Simulation summary

Crystal & Space group & Case & Functional & Remark & Result & measured \\
\hline
monoclinic Si$_{2}$GeGa & Cm & - & DFT-LDA & - & calculated band gap 0.00 eV & - \\
C15 ScIr2 & Fd-3m & - & r2SCAN meta-GGA & - & mean Bader basin volume (Sc) 10.7 Å³; mean Bader basin volume (Ir) 19.6 Å³ & - \\
monoclinic Sc$_{4}$BiSb$_{2}$Se & P2/m & - & r2SCAN meta-GGA & - & permittivity at 633 nm (ε1) 8.3; permittivity at 633 nm (ε2) 12 & - \\
tetragonal KTeF$_{5}$ & P4/nmm & - & r2SCAN meta-GGA & - & density 3.78 g/cm³; energy above competing phases 6 meV/atom; cohesive energy 3.64 eV/atom & KTeF5 (Pbcm): density 3.54 g/cm³ (single crystal, X-ray density, single-crystal X-ray diffraction) \\
Ta2Ga3Al4 & C2/m & - & r2SCAN meta-GGA & - & colour CIELAB (L*) 79; colour CIELAB (a*) 0.00; colour CIELAB (b*) -2; colour CIELAB (C*) 2 & - \\
orthorhombic Pd$_{2}$Cd$_{5}$Ag & Cmmm & - & r2SCAN+SOC & - & density of states within about 0.2 eV of the Fermi level 0.305 states/eV per atom & - \\
monoclinic Sn$_{2}$Te$_{5}$ & C2/m & recoil-free γ-ray resonance absorption by tin-119 & r2SCAN+rVV10 & - & isomer shift against CaSnO3 or SnO2 (Sn) 3.03 mm/s; quadrupole splitting (Sn) 1.18 mm/s; field gradient Vzz (Sn) -14.3 ×10²¹ V/m²; field gradient's asymmetry (Sn) 0.11 & - \\
Ag2PdCl4 & Cmce & - & r2SCAN meta-GGA & - & volume 23.6 Å³ per atom & volume 23.43 Å³/atom (diffraction) \\
amorphous iron-nickel-niobium (63 at.% Fe, 23 at.% Ni and 14 at.% Nb) & - & - & r2SCAN meta-GGA & a learned potential made the glass; some cells are partly ordered & density 8.15 g/cm³ & - \\
tetragonal ZrRuGa$_{5}$ & P4/mmm & - & r2SCAN meta-GGA & - & states at the Fermi level 0.33 per eV per atom & - \\
monoclinic ZrSn$_{3}$Te$_{8}$ & P2/m & - & rVV10 & - & bulk modulus 32 GPa & - \\
YGa2 & P6/mmm & - & r2SCAN meta-GGA & - & rms displacement along one axis at 298 K (Y) 0.081 Å; rms displacement along one axis at 298 K (Ga) 0.100 Å & - \\
tetragonal ScTa$_{2}$Ga$_{4}$ & I4/mmm & (001)-plane biaxial strain: +0.75% & r2SCAN meta-GGA & - & lattice constant a 6.649 Å; lattice constant c 5.475 Å; density 9.408 g/cm³; mean distance to the nearest neighbour 2.697 Å; shortest distance from Ga to its first shell of neighbours 2.642 Å; longest distance from Ga to its first shell of neighbours 2.903 Å & - \\
Al$_{0.3125}$Ga$_{0.6875}$As$_{0.6875}$P$_{0.3125}$/GaAsP (P content 37.5%) heterostructure grown on GaAs(001) & - & - & HSE06 + spin-orbit coupling & - & electron barrier from the first layer into the second -0.0997 eV; hole barrier from the first layer into the second -0.165 eV; calculated first layer's gap 1.87 eV; calculated second layer's gap 1.61 eV & - \\
Gd3Si2O6Cl5 & C2/m & - & r2SCAN meta-GGA & - & mean Bader charge (Gd) 2.21 e; mean Bader charge (Si) 3.34 e; mean Bader charge (O) -1.60 e; mean Bader charge (Cl) -0.74 e & - \\
triclinic Te$_{2}$As$_{2}$S & P$\bar{1}$ & - & DFT-LDA & doubtful: it includes the strain energy of another functional's geometry & formation energy -0.01 eV per atom & - \\
monoclinic ordered Hf$_{0.25}$Ti$_{0.75}$O$_{2}$ & Cm & (001)-plane biaxial strain: +1% & PET-OMat-S (machine-learned potential) & - & energy relative to the unstrained cell 1.872 meV/atom; mean in-plane stress, positive in tension 2.428 GPa & - \\
Fe10Pt17Al3 & C2 & - & r2SCAN meta-GGA & - & density 15.36 g/cm³; cohesive energy 5.57 eV/atom; states at Fermi level 0.464 per eV per atom & - \\
orthorhombic Na$_{2}$TlCdF$_{8}$ & Pmmm & - & r2SCAN meta-GGA & - & net spin moment (with spin-orbit coupling) 0.99 μB per formula unit & - \\
orthorhombic Ba$_{4}$PtTi$_{2}$O$_{10}$ & Cmce & oxygen vacancy defect, Wyckoff position 8f (0, 0.23, 0.35) & r2SCAN with HSE06 band edges & further charges may be stable & zero phonon line (hole capture at charge +1) 2.30 eV; relaxation energy (hole capture at charge +1) 1.41 eV; mean phonon energy (hole capture at charge +1) 49 meV; lower bound on the Huang Rhys factor (hole capture at charge +1) 29.1; classical barrier to nonradiative capture (hole capture at charge +1) 0.14 eV; emission peak if radiative (hole capture at charge +1) 0.89 eV & - \\
cubic Cs$_{2}$SrCdCl$_{6}$ & Fm$\bar{3}$m & (110)-plane biaxial strain: +1.6% & r2SCAN+D4 & - & lowest optical phonon at the zone centre (negative if imaginary) -29.77 cm⁻¹; mean electronic relative permittivity 2.718; long-wavelength refractive index (mean over directions) 1.649 & - \\
tetragonal Li$_{2}$In$_{5}$ & P4/mbm & - & r2SCAN meta-GGA & - & resistivity times mean free path along worst axis 12.9 ×10⁻¹⁶ Ω m² & - \\
orthorhombic Ba$_{2}$MnScSe$_{5}$ & Cmc2$_{1}$ & - & r2SCAN+rVV10 & - & electrons per atom (filled shells, Ba 5p) 6.0; band centre from the Fermi level (filled shells, Ba 5p) -12.33 eV; electrons per atom (filled shells, Mn 3d) 5.3; band centre from the Fermi level (filled shells, Mn 3d) -2.94 eV; electrons per atom (filled shells, Sc 3d) 1.6; electrons per atom (filled shells, Se 4p) 5.0 & - \\
monoclinic Sr$_{2}$Ni$_{3}$Al$_{9}$ & C2/c & - & r2SCAN meta-GGA & - & volume 16.8 Å³ per atom & - \\
orthorhombic Na$_{2}$ZnSn$_{2}$S$_{6}$ & Fdd2 & - & r2SCAN+rVV10 & - & vibrational free energy (50 K) 35 meV/atom; vibrational free energy (100 K) 30 meV/atom; vibrational free energy (200 K) 11 meV/atom; vibrational free energy (298 K) -19 meV/atom; vibrational free energy (600 K) -152 meV/atom; vibrational free energy (1000 K) -387 meV/atom & - \\
RuPSe & P21/c & interstitial H & HSE06 hybrid DFT & - & transition level above valence band (+1/0) 0.64 eV; transition level below conduction band (+1/0) 0.18 eV; transition level above valence band (0/-1) 0.65 eV; transition level below conduction band (0/-1) 0.17 eV & - \\
cubic LaRh$_{4}$Bi$_{12}$ & Im$\bar{3}$ & - & r2SCAN+rVV10 & - & plasma frequency 2.37 eV; rms Fermi velocity 3.23 ×10⁵ m/s; resistivity times mean free path 30.4 ×10⁻¹⁶ Ω m² & - \\
rhombohedral Sc$_{8}$As$_{4}$PS$_{3}$ & R$\bar{3}$m & - & r2SCAN meta-GGA & - & electrons per atom (filled shells, P 3p) 4.1; band centre from the Fermi level (filled shells, P 3p) -3.48 eV; electrons per atom (filled shells, S 3p) 4.8; band centre from the Fermi level (filled shells, S 3p) -5.27 eV & - \\
FeTaSe4 & P2/m & - & r2SCAN+rVV10 & - & states at the Fermi level 0.23 per eV per atom & - \\
hexagonal Y$_{2}$BiGaO$_{5}$ & P$\bar{6}$m2 & - & r2SCAN meta-GGA & - & least plasma energy over polarisations 0.02 eV; ratio of the second-greatest to the greatest of the three principal plasma energies 1; share of sunlight that a flat surface absorbs 55 %; transmittance of daylight through a film 10 nm thick 67 %; plasmonic quality −ε1/ε2 at 633 nm 0.00; reflectance at 633 nm 15 % & - \\
orthorhombic Y$_{3}$Si$_{5}$ON$_{9}$ & Pbcm & - & r2SCAN meta-GGA & - & volume 11.9 Å³ per atom & volume 11.82 Å³/atom (150 K, diffraction) \\
Fm-3m ErAs(100) on P213 ZrOS(100) & - & - & r2SCAN+rVV10 & - & shortest distance across 2.20 Å; interface dipole -0.800 eV & - \\